Simulation summary

At the DFT (PBEsol) level, monoclinic AlNbO4 (space group C2/m) shows a volume per atom of 11.8 Å3/atom.
At the DFT (r2SCAN) level, tetragonal Zr₃Fe₂Rh (space group P4/mmm) shows a volume per atom of 16.8 Å3/atom.
According to r2SCAN+U, rhombohedral MnBO₃ (space group R3̄) has a volume per atom of 9.2 Å3/atom.
According to DFT (r2SCAN), orthorhombic Y₂Pa₂Se₇ (space group Imm2) has a volume per atom of 24.6 Å3/atom.
At the r2SCAN+D3(BJ) level, CO2 (space group R-3c) (at 1 GPa) shows a volume per atom of 12.8 Å3/atom. When CO2 (Pa-3) at ambient pressure is measured, the volume is 14.82 Å³/atom (150 K, diffraction).
According to DFT (r2SCAN), TiMn2Co5 (space group I4/mmm) has a volume per atom of 12.0 Å3/atom.
At the DFT (r2SCAN) level, V15Mn (space group Cmmm) shows a volume per atom of 13.2 Å3/atom.
According to DFT (r2SCAN), orthorhombic KOsSbO₆ (space group Imma) has a volume per atom of 14.7 Å3/atom.
According to DFT (r2SCAN), triclinic Sr₃Ga₃N₅ (space group P1̄) has a volume per atom of 15.4 Å3/atom.
According to r2SCAN+rVV10, orthorhombic Hg₃CdSe₄ (space group Pmn2₁) has a volume per atom of 28.9 Å3/atom.
At the SevenNet-0 (machine-learned potential) level, monoclinic Y₆C₂NO₃ (space group C2/m) (at 2 GPa) shows a volume per atom of 14.9 Å3/atom.
At the r2SCAN+U level, monoclinic Ac₄Ti₄O₁₁ (space group Pm) shows a volume per atom of 13.8 Å3/atom.